With r2SCAN meta-GGA, we obtain for the (011) surface plane of ScFe6Ga6 (Immm, #71) (top layer 2 Fe, then Ga and, on the other side, top layer Ga, then Ga and Fe) an average surface energy of 1.90 J m⁻² and a directionally averaged mean tensile surface stress f of 1.4 N/m.

With r2SCAN meta-GGA, we obtain for HoNiP (P63/mmc) an interband contribution to ε_2 at 3 eV of 5.9 and an interband contribution to ε_2 at 5 eV of 8.8.

With r2SCAN+rVV10, we obtain for La9Bi5O5 (P4/n) a La 5d projected DOS at the Fermi level (states/eV per La atom) of 0.57, a La 4f projected DOS at the Fermi level (states/eV per La atom) of 0.074, a Bi 6s projected DOS at the Fermi level (states/eV per Bi atom) of 0.003, a Bi 6p projected DOS at the Fermi level (states/eV per Bi atom) of 0.065 and an O 2p projected DOS at the Fermi level (states/eV per O atom) of 0.026.

With WC, we obtain for LiAg2Si (Fm-3m) (on the lattice of LiCu2Si) (remark: without LO-TO splitting) a highest Γ-point phonon frequency of 528 cm-1.

With r2SCAN+rVV10, we obtain for Hg2SnGeAs4 (I-4) an interband contribution to ε_2 at 3 eV of 14 and an interband contribution to ε_2 at 5 eV of 10.

Calculations on Zr3Co2AuAl3 (P-62m, #189) with r2SCAN meta-GGA yield a Drude plasma energy ħΩ_p of 2.22 eV, a Fermi velocity v_F (rms) of 3.92 ×10⁵ m/s, a bulk resistivity × electron mean free path of 41.4 ×10⁻¹⁶ Ω m², a lowest plasma frequency ω_p of 0.57 eV, a max. plasma freq. of 3.76 eV and a ρ_0λ along the best axis of 14.8 ×10⁻¹⁶ Ω m².

Calculations on CsNi(CN)2Br (I4/mmm, #139) with r2SCAN meta-GGA yield a first-order pressure coefficient of the electronic gap of -136 meV/GPa, a theoretical band gap volume deformation potential of 3.34 eV, a theoretical hydrostatic deformation potential of the lowest direct gap (dE/d ln V) of 2.53 eV, a logarithmic volume derivative of the magnetic moment of 0.08 and a bulk modulus of 24.6 GPa.

With PBEsol+D3(BJ), we obtain for CsAgBr2 (P4/nmm) a volume per atom of 32 A^3/atom. In the lab, CsAgBr2 (Cmcm) shows a volume of 33.86 Å³/atom (diffraction).

Calculations on KLiSiP2 (C2/m, #12) with r2SCAN meta-GGA yield a theoretical E_g of 0.7 eV.

Calculations on Y5Ge4 (Cmce, #64) with r2SCAN meta-GGA yield a resistivity ρ at 300 K of 110 uOhm cm.

Calculations on a neutral Cs-on-K antisite in Cs2K2HgAs2 (R-3m) (28-atom cell, from the pure elements) with SevenNet-l3i5 (machine-learned potential) yield an energy of formation of 0.1 eV.

Calculations on SbO(PO4) (Fddd, #70) with r2SCAN meta-GGA yield an energy separation between the two highest valence bands of 0.00 eV.